Calculated properties

When Heusler Pd2HfAl (Fm-3m, cubic) is calculated with PBEsol, quasi-harmonic to first order, at constant pressure, the heat capacity at constant pressure at 300 K by PBEsol is 100.0 J/(mol K).
When D022 TiAl3 (I4/mmm, tetragonal) is calculated with PET-OMAD-S (machine-learned potential), the lowest ω_opt(Γ) (< 0 if imaginary) is 200.6 1/cm, the αV/3 (300 K) is 13.37 ppm/K, the in-plane (⊥ c) coefficient of linear thermal expansion at 300 K is 12.30 ppm/K, the linear thermal expansion coefficient parallel to the c axis at 300 K is 15.51 ppm/K, the macroscopic Grüneisen parameter at 300 K is 1.714 and the Cp(300 K) is 90.00 J/(mol K). Experimentally, it has a linear thermal expansion coefficient of 14 10⁻⁶/K and a heat capacity of 98.38 J/(mol K) (298 K).
When CdTi2S4 (Fd-3m, cubic) (double counting: fixed, kelvin: 600) is calculated with PBEsol+DMFT at 600 K with a fixed double counting, the relative DMFT spectral weight of the magnetic ions at the poorer gap edge (taken as 0 for no gap or a gap set by a wide band) is 0.0 % and the electronic heat capacity coefficient by DMFT is 30.8 mJ/(mol K²).
When La2Cd17 (R-3m, rhombohedral) is calculated with a learned potential, quasi-harmonic to first order, at constant pressure, on a structure that the potential relaxed and DFT didn't, the Cp at 300 K (MLIP) is 484 J/(mol K).
We ran PET-OMAD-S (machine-learned potential) on ordered Mg0.5Cd0.5S (P3m1, trigonal) and found that its lowest ω_opt(Γ) (< 0 if imaginary) is 36.78 1/cm, its αV/3 (300 K) is 4.136 ppm/K, its in-plane (⊥ c) coefficient of linear thermal expansion at 300 K is 4.972 ppm/K, its linear thermal expansion coefficient parallel to the c axis at 300 K is 2.462 ppm/K, its macroscopic Grüneisen parameter at 300 K is 0.449 and its Cp(300 K) is 45.34 J/(mol K).
We ran a learned potential, harmonic, at constant volume, on a structure that the potential relaxed and DFT didn't on LiCa3SbO6 (R-3c, rhombohedral) (element: Sb) and found that its MLIP harmonic CV(298 K) is 217 J/(mol K).
When BaB2O4 (P212121, orthorhombic) is calculated with r2SCAN, harmonic, the high-to-low edge ratio of the lowest-lying vibrational band gap at the r2SCAN level (1 if no gap opens) is 1.05, the zero-point energy (r2SCAN) is 103.7 meV per atom and the r²SCAN-calculated S_vib at 298 K is 128.1 J/(mol K).
We ran self-consistent phonons (a learned potential corrected by PBEsol, on DFT's structure as the potential relaxed it when warm) on SrO (P63/mmc, hexagonal) (temperature: 300) and found that its phonon entropy Sph (300 K, SCPH, PBEsol-corrected machine-learning force field) is 54.6 J/(mol K) and its SCPH phonon stabilisation temperature with an interatomic potential corrected to PBEsol is 0.0 K. Experiment gives SrO (Fm-3m) a standard entropy of 54.4 J/(mol K) (298 K).
When Ti3Mo2In (P4/mmm, tetragonal) is calculated with PET-OMAD, harmonic (on a structure that the potential relaxed and DFT didn't), the upper-to-lower edge frequency ratio of the lowest phonon band gap (machine-learning potential, 1 if no gap) is 1.03, the ZPE (MLIP) is 32.4 meV per atom, the vibrational entropy at 298 K from a machine-learning potential is 191.4 J/(mol K) and the MLIP harmonic CV(298 K) is 140.4 J/(mol K).
We ran GGA-PBEsol on zinc-blende CdTe and found that its αV/3 (300 K) is 5.368 ppm/K, its macroscopic Grüneisen parameter at 300 K is 0.568, its Cp(300 K) is 48.82 J/(mol K) and its third-law entropy at 298.15 K is 94.86 J/(mol K). In the lab, CdTe (F-43m) shows a linear thermal expansion coefficient of 4.9 10⁻⁶/K (zincblende, average), a Grüneisen parameter of -0.85 (limit T to 0 K, from thermal data), a heat capacity of 11.924 cal/(mol K) (298 K) and a standard entropy of 100 J/(mol K) (single crystal, 298 K).
When Zr (Fm-3m) is calculated with GGA-PBE, the αV/3 (300 K) is 7.998 ppm/K, the macroscopic Grüneisen parameter at 300 K is 1.195, the Cp(300 K) is 25.60 J/(mol K) and the third-law entropy at 298.15 K is 43.58 J/(mol K). Experimentally, Zr (P63/mmc) has a heat capacity of 24.8 J/(mol K) (293 K, labelled c_v in source) and a standard entropy of 39 J/(mol K) (298 K). Experimentally, Zr (hexagonal, P63/mmc) has a Grüneisen parameter of 0.92. Experimentally, Zr (α (hcp), P63/mmc) has a linear thermal expansion coefficient of 5.89 10⁻⁶/K (298 K).
When UV2O6 (P-31m, trigonal) is calculated with r2SCAN+U, harmonic, the vibrational entropy at 298 K (r2SCAN+U) is 167.4 J/(mol K), the r2SCAN+U frequency of the lowest cell-doubling zone-boundary phonon (imaginary modes listed as negative) is 76 1/cm, the ω_upper/ω_lower of the lowest-lying phonon gap (r2SCAN+U, 1 if none) is 1, the ω_max(Γ) (r2SCAN+U, no LO-TO splitting) is 540 1/cm, the frequency of the most unstable phonon mode from r²SCAN+U (negative, or 0 if all modes are stable) is 0 1/cm and the minimum Γ-point optical phonon frequency using r2SCAN with a Hubbard U correction (imaginary modes negative) is 185 1/cm.
When C15b ZrNi5 is calculated with PBEsol+DMFT at 600 K with a fixed double counting, paramagnetic, the paramagnetic DMFT band gap is 0.0 eV, the DMFT mass renormalization is 1.7, the Sommerfeld constant per formula unit calculated within DMFT is 31.7 mJ/(mol K²), the max. local √⟨m_z²⟩ (DMFT) is 1.03 μB and the largest screened local moment along one axis from paramagnetic DMFT is 0.4 μB. When it is measured, the band gap is 0 eV (AuBe5 type, a metal, no gap) and the Sommerfeld coefficient is 34.5 mJ/(mol K²) (AuBe5 type).
We ran GGA-PBEsol on chalcopyrite AgGaTe2 and found that its lowest ω_opt(Γ) (< 0 if imaginary) is 31.33 1/cm, its αV/3 (300 K) is 6.532 ppm/K, its macroscopic Grüneisen parameter at 300 K is 0.715, its Cp(300 K) is 96.96 J/(mol K) and its third-law entropy at 298.15 K is 177.40 J/(mol K). As measured, AgGaTe2 (I-42d) has a linear thermal expansion coefficient of 9.12 10⁻⁶/K (chalcopyrite, 301 K, average over axes, X-ray powder diffraction) and a standard entropy of 186.8 J/(mol K) (298 K, EMF).
When LuY2O4I (Cmc21, orthorhombic) is calculated with PBEsol, harmonic, at constant volume, the constant-volume heat capacity at 298 K (PBEsol, harmonic approximation) is 166.4 J/(mol K).
When monoclinic HfO2 (P21/c, monoclinic) is calculated with GGA-PBEsol, the lowest ω_opt(Γ) (< 0 if imaginary) is 118.3 1/cm, the αV/3 (300 K) is 5.436 ppm/K, the macroscopic Grüneisen parameter at 300 K is 1.136, the Cp(300 K) is 56.70 J/(mol K) and the third-law entropy at 298.15 K is 54.93 J/(mol K). As measured, it has a linear thermal expansion coefficient of 5.85 10⁻⁶/K (monoclinic, baddeleyite type), a heat capacity of 60.3 J/(mol K) (298.15 K, evaluated compilation) and a standard entropy of 14.18 cal/(mol K) (monoclinic, 298 K).
When Na3VO4 (R3c, rhombohedral) is calculated with a learned potential, harmonic, at constant volume, on a structure that the potential relaxed and DFT didn't, the MLIP harmonic CV(298 K) is 158.4 J/(mol K). In the lab, Na3VO4 (phase not stated) shows a heat capacity of 172.5 J/(mol K) (298 K).
When ordered Zr0.5Ti0.5Ge (Cmcm, orthorhombic) is calculated with a learned potential, quasi-harmonic to first order, at constant pressure, on a structure that the potential relaxed and DFT didn't, the Cp at 300 K (MLIP) is 46.8 J/(mol K).
We ran a learned potential, harmonic, on a structure that the potential relaxed and DFT didn't on CaRh6P4 (P-6m2, hexagonal) and found that its upper-to-lower edge frequency ratio of the lowest phonon band gap (machine-learning potential, 1 if no gap) is 1.1, its ZPE (MLIP) is 41.3 meV per atom and its vibrational entropy at 298 K from a machine-learning potential is 300 J/(mol K).
When TiN (P63/mmc, hexagonal) is calculated with a learned potential, harmonic, at constant volume, on a structure that the potential relaxed and DFT didn't, the MLIP harmonic CV(298 K) is 36.0 J/(mol K). Measurements on TiN (Fm-3m) find a heat capacity of 39 J/(mol K) (298 K).
We ran r2SCAN, quasi-harmonic to first order, at constant pressure, with the electrons' part, if any on CaCd3Ge4P8 (P-4, tetragonal) and found that its Cp(300 K) from r2SCAN is 358 J/(mol K).
We ran PET-OMAD-S (machine-learned potential) on In2AlP2As (I-4m2, tetragonal) and found that its lowest ω_opt(Γ) (< 0 if imaginary) is 53.28 1/cm, its αV/3 (300 K) is 4.180 ppm/K, its macroscopic Grüneisen parameter at 300 K is 0.544, its Cp(300 K) is 135.24 J/(mol K) and its third-law entropy at 298.15 K is 186.90 J/(mol K).
When AgCd (Pnma, orthorhombic) is calculated with PET-OMAD, quasi-harmonic to first order, at constant pressure (on a structure that the potential relaxed and DFT didn't), the Cp at 300 K (MLIP) is 49.0 J/(mol K).
We ran PBEsol+DMFT at 600 K on YRh2O6 (P-31m, trigonal) (double counting: following, kelvin: 600) and found that its relative DMFT spectral weight of the magnetic ions at the poorer gap edge (taken as 0 for no gap or a gap set by a wide band) is 0.0 % and its electronic heat capacity coefficient by DMFT is 66.6 mJ/(mol K²).